[r2SCAN+U] Ba3NiRu2O9 (P-3m1): V/N = 13.0 Å3/atom
[r2SCAN] LaMgAu4In2 (R-3m): DOS at EF = 0.36 per eV per atom
[r2SCAN+U] NaZnCrF6 (P-31c): width of the fully spin-polarized energy window below the VBM = 1.41 eV, opposite-spin CBM relative to the overall CBM = 0.67 eV
[HSE06] BaZr0.2Si0.8(PO4)2 (C2/m), statistically disordered mixed crystal: computed Eg^SOC = 6.31 eV
[r2SCAN] In2Mo15Se19 (R-3c): V/N = 22.5 Å3/atom [experiment: volume 21.87 Å³/atom (diffraction)]
[r2SCAN] In2GaAlS6 (C2/c): electron effective mass for density of states calculations = 0.57 mₑ, effective density of states for electrons at T = 300 K = 1.1e+19 per cm³, splitting between the lowest and second-lowest conduction bands = 0.00 eV, hole effective mass mp* = 2.1 mₑ, density-of-states mass md* for holes = 3.1 mₑ, valence-band effective DOS at 300 K = 1.4e+20 per cm³
[r2SCAN+rVV10 with HSE06 band edges] chalcopyrite CdGeAs2 (I-42d), As vacancy (remark: further charges may be stable): acceptor ionization energy (0/-) = 0.04 eV, charge-state transition level (0/-) under the CBM = 0.48 eV
[HSE06] Pt2Sn5 (R-3m): enthalpy of formation = -0.38 eV per atom
[SG4] RbCaSbI6 (P312), ε_biax = +0.75% in the (0001) plane: lowest optical phonon frequency at Γ (imaginary shown as negative) = 13.38 1/cm
[r2SCAN] Y3IrS2 (I4/mmm): imaginary part of the dielectric constant due to interband transitions at 0.5 eV = 30, imaginary part of the dielectric constant due to interband transitions at 0.75 eV = 14, imaginary part of the dielectric constant due to interband transitions at 1 eV = 7.7, imaginary part of the dielectric constant due to interband transitions at 1.25 eV = 4.1, imaginary part of the dielectric constant due to interband transitions at 1.5 eV = 2.4, imaginary part of the dielectric constant due to interband transitions at 2 eV = 5.5
[r2SCAN] Nb3Ru4Ge (R-3m): DOS at EF = 0.71 per eV per atom
[r2SCAN+rVV10] CsCaAlTe3 (Cmcm): enthalpy of formation = -1.28 eV per atom
[r2SCAN] Zr2NbRu5Si2 (P4/mbm): imaginary part of the dielectric constant due to interband transitions at 0.5 eV = 23, imaginary part of the dielectric constant due to interband transitions at 0.75 eV = 14, imaginary part of the dielectric constant due to interband transitions at 1 eV = 15, imaginary part of the dielectric constant due to interband transitions at 1.25 eV = 16, imaginary part of the dielectric constant due to interband transitions at 1.5 eV = 19, imaginary part of the dielectric constant due to interband transitions at 2 eV = 28
[r2SCAN] Sr2CuAu3As4 (P-4m2): imaginary part of the dielectric constant due to interband transitions at 0.5 eV = 26, imaginary part of the dielectric constant due to interband transitions at 0.75 eV = 22, imaginary part of the dielectric constant due to interband transitions at 1 eV = 12, imaginary part of the dielectric constant due to interband transitions at 1.25 eV = 14, imaginary part of the dielectric constant due to interband transitions at 1.5 eV = 8.2, imaginary part of the dielectric constant due to interband transitions at 2 eV = 12
[r2SCAN shifted to the HSE06 gap] cubic SrTcO3: zero-frequency electronic refractive index = 2.51, high-frequency dielectric constant ε∞ = 6.32, index of refraction n for 589 nm light = 2.74, V-number = 7.2, direct absorption onset at α = 1 μm⁻¹ = 3.23 eV, computed excess of the optical onset over the energy gap = 0.36 eV
[r2SCAN] Ca2PdSn2 (P4/mbm): imaginary part of the dielectric constant due to interband transitions at 0.5 eV = 3.3, imaginary part of the dielectric constant due to interband transitions at 0.75 eV = 5.0, imaginary part of the dielectric constant due to interband transitions at 1 eV = 22, imaginary part of the dielectric constant due to interband transitions at 1.25 eV = 34, imaginary part of the dielectric constant due to interband transitions at 1.5 eV = 32, imaginary part of the dielectric constant due to interband transitions at 2 eV = 18
[r2SCAN+rVV10] Rb3Y2ThS6 (C2/m): sulfur 3p occupation number per atom = 4.9, EF-referenced center of mass of the occupied S 3p partial DOS = -4.41 eV
[r2SCAN with HSE06 band edges] Li4UO5 (I4/m), S on the O site, 8h position, fractional coordinates 0.09, 0.71, 0: charge-state transition level (3+/2+) referenced to the VBM = 0.34 eV, charge-state transition level (3+/2+) under the CBM = 3.69 eV, charge-state transition level (2+/+) referenced to the VBM = 0.71 eV, charge-state transition level (2+/+) under the CBM = 3.32 eV, charge-state transition level (+/0) referenced to the VBM = 1.00 eV, donor ionization energy (+/0) = 3.04 eV
[r2SCAN with HSE06 band edges] Zr3O3N2 (Cmcm), interstitial Zr, in the growth that favours it most (remark: further charges may be stable): ΔHf (EF = E_VBM + Eg/2) = 0.89 eV
[r2SCAN shifted to the HSE06 gap] Gd2MoO6 (I-42m): zero-frequency electronic refractive index = 2.03, high-frequency dielectric constant ε∞ = 4.12, index of refraction n for 589 nm light = 2.07, long-wavelength birefringence = 0.027, birefringence at 589 nm = 0.030, V-number = 32
[r2SCAN] Sc8ZrN6 (R-3): bare conduction-electron plasma energy Ep = 3.22 eV, smallest principal Drude plasma energy ħω_p = 1.51 eV, lowest-energy plasmon = 13.03 eV, negative of the ratio of the real to the imaginary part of the permittivity at 633 nm = 0.26, solar energy absorption of an opaque layer = 49 %, visible light transmittance of a 10 nm film = 44 %
[PET-MAD-S 1.6 (machine-learned potential)] AgBaIrH6 (F-43m): V/N = 12.3 Å3/atom
[r2SCAN] Ca4Ir6O19 (I23): electronic density of states N(EF) with SO coupling = 0.33 per eV per atom, SOC-corrected cohesive energy = 5.02 eV per atom
[PBEsol] Hf2V3Ni (R-3m): C33 = 287.0 GPa, C44 = 76.61 GPa, Poisson's ratio (Hill) = 0.322, polycrystalline longitudinal sound velocity = 5.033 km/s, isotropic aggregate VS = 2.577 km/s, elastic-constant Debye temperature TD = 347.3 K